DFT results

Q: What does vdW-DF2 give for SnF₄ [I4/mmm]?
A: The volume is 14.2 Å³ per atom.
In the lab, it shows a volume of 13.01 Å³/atom (diffraction).

Task: estimate the r2SCAN+rVV10 result for Ba₃SrS₄ [P4/mmm].
Answer: volume 31.4 Å³ per atom

Task: estimate the GGA-PBEsol result for kesterite Cu₂ZnSnSe₄ (at 6 GPa).
Answer: volume 21.0 Å³ per atom
In experiments on Cu2ZnSnSe4 (I-42m) at ambient pressure, the volume is 22.93 Å³/atom (diffraction).

Task: estimate the r2SCAN+rVV10 result for BiGa₃O₆ [C2/m].
Answer: volume 12.8 Å³ per atom

Task: estimate the r²SCAN result for Ag₃In [I4/mmm].
Answer: volume 18.4 Å³ per atom
When Ag3In (Pm-3m) is measured, the volume is 17.79 Å³/atom (diffraction).

Q: What does r²SCAN give for a randomly substituted solid solution of SrTi₀.₇₅Ru₀.₂₅O₃ [Pm3̄m]?
A: The volume is 12.0 Å³ per atom.

Task: estimate the r2SCAN+rVV10 result for NaPbBr₂Cl [Cmcm].
Answer: volume 27.4 Å³ per atom

Q: What does PET-OMat-S (machine-learned potential) give for Ti4CoCu [P4/mmm] (-1% biaxial strain in the (110) plane)?
A: The volume is 14.7 Å³ per atom.

Q: What does HSE give for Al₂O₃ [R3̄]?
A: The volume is 8.9 Å³ per atom.
Measurements on Al2O3 (R-3c) find a volume of 8.49 Å³/atom (298 K, diffraction).

Task: estimate the r²SCAN result for pyrochlore Bi₂Zr₂O₇.
Answer: volume 14.0 Å³ per atom

Task: estimate the r2SCAN+rVV10 result for TaW₃Bi [P4/nmm].
Answer: volume 19.2 Å³ per atom

Q: What does r2SCAN+rVV10 give for Zn(BF₄)₂ [C2/m]?
A: The volume is 11.3 Å³ per atom.

Q: What does r²SCAN give for HfTaSi [P4/nmm]?
A: The volume is 17.7 Å³ per atom.

Q: What does r²SCAN give for NbPdGe [I4/mmm]?
A: The volume is 16.0 Å³ per atom.

Task: estimate the vdW-DF-cx result for NiGe [P213].
Answer: volume 12.9 Å³ per atom
Experimentally, NiGe (Pnma) has a volume of 13.40 Å³/atom (diffraction).

Q: What does r²SCAN give for MgZnAl₂ [I4/mmm]?
A: The volume is 17.0 Å³ per atom.

Task: estimate the rVV10 result for KrF₂ [Fm3̄m].
Answer: volume 18.6 Å³ per atom

Task: estimate the r²SCAN result for TiGeRuO6 [Pc].
Answer: volume 10.1 Å³ per atom

Q: What does CHGNet 0.3.0 (machine-learned potential) give for Fe₆GaTl [P4/mmm] (biaxial ε∥ = +1.5%, (001) plane) (remark: doubtful: it relaxed to a cell whose proportions differ from the given one's by over 8%)?
A: The volume is 13.5 Å³ per atom.

Q: What does r²SCAN give for LiBaB3S6 [Cc]?
A: The volume is 22.5 Å³ per atom.
Experimentally, it has a volume of 22.00 Å³/atom (diffraction).

Task: estimate the r2SCAN+D3(BJ) result for Cu [Fm-3m] (+1% uniaxial strain along [110]).
Answer: volume 11.2 Å³ per atom
Experimentally, unstrained Cu (Fm-3m) has a volume of 11.60 Å³/atom (diffraction).

Task: estimate the r2SCAN+U result for Fe₉O₁₀ [P1̄].
Answer: volume 10.4 Å³ per atom

Task: estimate the r2SCAN+rVV10 result for C14H10FNOS [P-1].
Answer: volume 9.8 Å³ per atom

Task: estimate the HSE result for La₂O₂(SO₄) [C2/c].
Answer: volume 13.8 Å³ per atom

Q: What does r²SCAN give for CeOsSi₃ [I4mm]?
A: The volume is 17.6 Å³ per atom.

Q: What does r2SCAN+rVV10 give for BaHfBr₆ [C2/m]?
A: The volume is 33.8 Å³ per atom.

Q: What does r2SCAN+D3(BJ) give for SnPt₃Te₈ [P3̄m1]?
A: The volume is 26.1 Å³ per atom.

Q: What does r2SCAN+rVV10 give for Rb₃Na₂CuP₂ [P6₃/mmc]?
A: The volume is 29.3 Å³ per atom.

Task: estimate the r²SCAN result for Mg₂Cd₃Te₅ [I4̄m2].
Answer: volume 34.7 Å³ per atom

Task: estimate the GGA-PBEsol result for Zn3MgO [Pm-3m].
Answer: volume 15.2 Å³ per atom

Task: estimate the HSE result for SrCu₄Sn₂ [I4/mcm].
Answer: volume 18.9 Å³ per atom

Task: estimate the r2SCAN+rVV10 result for C₁₄H₁₂O₈S [P1̄].
Answer: volume 9.1 Å³ per atom